Simulation summary

Within r2SCAN, LiScC (space group F-43m, no. 216) is found to have a theoretical direct band gap of 1.254 eV. SnSb2Te4 (space group R-3m, no. 166) was studied in evGW0@r2SCAN, where its theoretical direct band gap equals 0.400 eV. BaLu2O4 (space group Fd-3m, no. 227) was studied in RS-DDH, where its theoretical direct band gap equals 5.764 eV. Within HSE06, ZnTa2O6 (space group P42/mnm) is found to have a theoretical direct band gap of 4.435 eV and a directional harmonic mean hole mass ⟨1/mh*⟩⁻¹ of 1.842 mₑ. Measurements on ZnTa2O6 (Pbcn) find a band gap of 4.36 eV. Within MS-B86bl, BaMgH4 (space group Cmcm, no. 63) is found to have a theoretical direct band gap of 3.130 eV. Within GW (G0W0@HSE06), silver aluminium selenide (space group P3m1, no. 156) (-1.5% axial strain in the [1-100] direction) is found to have a theoretical direct band gap of 2.319 eV. In experiments on unstrained AgAlSe2 (I-42d), the band gap is 2.55 eV. Within rev-vdW-DF2, antimony pentachloride (space group P6_3/mmc, no. 194) (1.5 GPa) is found to have a theoretical direct band gap of 1.061 eV. Within PBEsol, zinc-blende boron phosphide (space group F-43m, no. 216) (applied [001]–[110] shear of +1.5%) is found to have a theoretical direct band gap of 3.177 eV. In the lab, BP (F-43m) shows a smallest direct gap of 4.25 eV (film, photo- and electroreflectance). ordered Ba0.25Sr0.75S (space group P4/mmm, no. 123) was studied in HSE06, where its theoretical direct band gap equals 3.234 eV. Within HSEsol+SOC, ordered Cs0.5Rb0.5AuClF2 (space group Cm, no. 8) is found to have a theoretical direct band gap of 2.994 eV. sodium hexafluorotantalate (space group P4_2/mcm, no. 132) was studied in r2SCAN0+SOC, where its theoretical direct band gap equals 9.645 eV. ordered In0.5Al0.5P0.5As0.5 (space group Pmm2, no. 25) ((010) in-plane biaxial strain of -3.6%) was studied in r2SCANh, where its theoretical direct band gap equals 1.687 eV.